compound & symmetry & system & observed & method & result \\
\hline
TiNbAlC & P$\bar{6}$m2, #187 & - & TiNbAlC (P63/mmc): resistivity 78 μΩ cm (300 K) & PBEsol & lowest optical phonon frequency at Γ (imaginary shown as negative) 89.72 cm^-1; phonon-limited basal-plane resistivity at 300 K 18.71 micro-ohm cm; phonon-limited resistivity along the c axis at 300 K 37.18 micro-ohm cm; electron-phonon coupling strength λ 0.218; conduction-electron mean free path at 300 K 10.13 nm \\
Zr$_{6}$CoSn$_{2}$ & P$\bar{6}$2m, #189 & - & - & r2SCAN & intraband plasma energy at the r2SCAN level 3.77 eV; r2SCAN resistivity of a square wire of width 8 nm at 300 K 32.5 micro-ohm cm; ρ$_{ph}$(77 K) from Ziman's formula with r2SCAN 11.91 micro-ohm cm; temperature coefficient of the phonon-limited resistivity at 300 K in r2SCAN 0.35 % per K; electron transport lifetime τ$_{tr}$ at 300 K (Drude model, r2SCAN) 5.4 fs; ratio of the largest to the smallest principal resistivity calculated with r2SCAN 5.38 \\
KCaPO$_{4}$ & P3m1, #156 & - & - & a hybrid's calculation of manganese's light (HSE06 ΔSCF on r²SCAN+U's structure, scaled to measurement) & Mn²⁺ emission energy 2.19 eV \\
YCoSn & Pnma, #62 & double counting: fixed, kelvin: 600 & - & PBEsol+DMFT at 600 K with a fixed double counting & share of the density of states projected onto magnetic ions at the poorer gap edge in dynamical mean-field theory (0 if there is no gap or a wide band sets it) 0.0 % \\